Computed values

| crystal | space group | system | theory | remark | result | measured |
|---|---|---|---|---|---|---|
| rock-salt ZrC | Fm-3m | - | r2SCAN | - | density of states within about 0.4 eV of the Fermi level 0.143 states/eV per atom; Drude plasma energy (mean over directions) 3.218 eV; resistivity times mean free path, ρλ (mean over directions) 32.38 10⁻¹⁶ Ω m² | - |
| AlB2-type NbB2 | P6/mmm | - | LAK | - | density of states within about 0.4 eV of the Fermi level 0.301 states/eV per atom | - |
| Ti2CuRuNi2Al2 | P4mm, No. 99 | superlattice period 1 + 1 | LDA | - | density of states within about 0.4 eV of the Fermi level 0.658 states/eV per atom; largest spin moment on one atom 0.000 μB | - |
| ordered SnAs0.5P0.5 | P4/mmm, No. 123 | - | r2SCAN | - | density of states within about 0.4 eV of the Fermi level 0.331 states/eV per atom; shear modulus (Hill average) 38.55 GPa; Young's modulus (Hill average) 99.16 GPa; energy of mixing from SnP and SnAs in the Fm-3m structure 13.66 meV/atom; Poisson's ratio (Hill average) 0.286; longitudinal speed of sound in a polycrystal 4.519 km/s | - |
| Ca3Pb | Pm-3m | - | PBE | doubtful | density of states within about 0.4 eV of the Fermi level 0.384 states/eV per atom | - |
| Hf3TiC4 | Pm-3m | - | optB88-vdW | - | density of states within about 0.4 eV of the Fermi level 0.149 states/eV per atom | - |
| B2 RuTi | Pm-3m | - | revPBE | - | density of states within about 0.4 eV of the Fermi level 0.293 states/eV per atom | - |
| TlBi2 | P6/mmm | Cd substituting for Tl, 1 in 12 | SCAN | doubtful | density of states within about 0.4 eV of the Fermi level 0.391 states/eV per atom | - |
| δ-HfN | - | - | PBE | - | density of states within about 0.4 eV of the Fermi level 0.307 states/eV per atom; shear modulus (Hill average) 154.8 GPa; Young's modulus (Hill average) 388.6 GPa; elastic constant C11 576.4 GPa; elastic constant C12 108.9 GPa; elastic constant C44 116.7 GPa | shear modulus 202 GPa (cubic), Young's modulus 411 GPa (rock salt), C11 679 GPa (rock salt), C12 119 GPa (295 K, neutron scattering), C44 150 GPa (295 K, neutron scattering) |
| ZrNbCN | P4/mmm, No. 123 | P4/mmm configuration, 67% heteroatomic pairs | optB88-vdW | - | density of states within about 0.4 eV of the Fermi level 0.376 states/eV per atom | - |
| Ag3Pb | Pm-3m, No. 221 | - | PBEsol | doubtful: the k-mesh, or the interpolation on it, may be too coarse | density of states within about 0.4 eV of the Fermi level 0.293 states/eV per atom | - |
| Pd3Au2CuSn6 | P-3m1, No. 164 | Au-site Ga (Ga_{Au}), 25% Ga doping | PBE | - | density of states within about 0.4 eV of the Fermi level 0.404 states/eV per atom | - |
| TiNbC2 | P4/mmm, No. 123 | superlattice period 1 + 1 | WC | - | density of states within about 0.4 eV of the Fermi level 0.313 states/eV per atom | - |
| ordered PtGe0.5Si0.5 | P21/m, No. 11 | Si-site Bi (Bi_{Si}), 1 out of 8 | PBE | - | density of states within about 0.4 eV of the Fermi level 0.282 states/eV per atom | - |
| LiMg2Ag3 | P-3m1, No. 164 | - | LAK | - | density of states within about 0.4 eV of the Fermi level 0.284 states/eV per atom | - |
| NiAl | R-3m, No. 166 | +1.6% biaxial strain in the (0001) plane ({111} of the parent cubic lattice) | PBE | - | density of states within about 0.4 eV of the Fermi level 0.501 states/eV per atom | - |
| HfZrCrN3 | P3m1, No. 156 | Cr-site vanadium, 1 out of 6 | r²SCAN+rVV10 | - | density of states within about 0.4 eV of the Fermi level 0.247 states/eV per atom; spin polarisation near the Fermi level -6.13 %; net spin moment of the cell 0.120 μB; largest spin moment on one atom 2.223 μB | - |
| Sc6InSnC2 | Fm-3m, No. 225 | - | vdW-DF2 | - | density of states within about 0.4 eV of the Fermi level 0.405 states/eV per atom; shear modulus (Hill average) 71.27 GPa; Young's modulus (Hill average) 169.0 GPa; highest zone-centre vibration of the computed cell 480.3 cm⁻¹; energy of mixing from Sc3InC and Sc3SnC in the Pm-3m structure -10.98 meV/atom; Poisson's ratio (Hill average) 0.186 | - |
| Mg4CoNi | C222, No. 21 | - | PBEsol | - | density of states within about 0.4 eV of the Fermi level 0.727 states/eV per atom; spin polarisation near the Fermi level -32.42 %; largest spin moment on one atom 0.813 μB; energy of mixing from Mg2Ni and Mg2Co in the P6222 structure 24.01 meV/atom | - |
| Ge7C | Cm, No. 8 | Ge-site Al (Al_{Ge}) (site 6 of 7), 14.3% Al doping | vdW-DF | doubtful | density of states within about 0.4 eV of the Fermi level 0.200 states/eV per atom | - |
| InAs | Immm, No. 71 | - | PBE | - | density of states within about 0.4 eV of the Fermi level 0.540 states/eV per atom | - |
| MoAl5 | P6322, No. 182 | - | LDA | - | density of states within about 0.4 eV of the Fermi level 0.197 states/eV per atom | - |
| RhAl | R-3m, No. 166 | - | PBE | doubtful | density of states within about 0.4 eV of the Fermi level 0.308 states/eV per atom | - |
| LaIr3 | R-3m, No. 166 | - | vdW-DF-cx | - | density of states within about 0.4 eV of the Fermi level 0.905 states/eV per atom | - |
| SnGeSi | P3m1 | neutral Ge-on-Si antisite (next to 3 Ge and 1 Sn), 24-atom cell | PBEsol | doubtful | density of states within about 0.4 eV of the Fermi level 0.081 states/eV per atom | - |
| ZrTaC2 | R-3m, No. 166 | - | r2SCAN | - | density of states within about 0.4 eV of the Fermi level 0.268 states/eV per atom | - |
| ZrTa3C4 | Pm-3m, No. 221 | - | PBE | - | density of states within about 0.4 eV of the Fermi level 0.298 states/eV per atom | - |
| B2 VRu | Pm-3m | - | LDA | doubtful | density of states within about 0.4 eV of the Fermi level 1.369 states/eV per atom | - |
| Lu2Zn17 | R-3m, No. 166 | - | PBEsol | - | density of states within about 0.4 eV of the Fermi level 0.234 states/eV per atom | - |
| WTaS4 | Pm, No. 6 | cell parameters taken from WReS4 | PBEsol | - | density of states within about 0.4 eV of the Fermi level 0.420 states/eV per atom | - |
| Li2CdPd | Fm-3m | Sb substituting for Pd, 1 in 8 | revPBE | - | density of states within about 0.4 eV of the Fermi level 0.281 states/eV per atom | - |
| VCr | Pm-3m, No. 221 | - | PBEsol | - | density of states within about 0.4 eV of the Fermi level 0.888 states/eV per atom; highest zone-centre vibration of the computed cell 323.9 cm⁻¹ | - |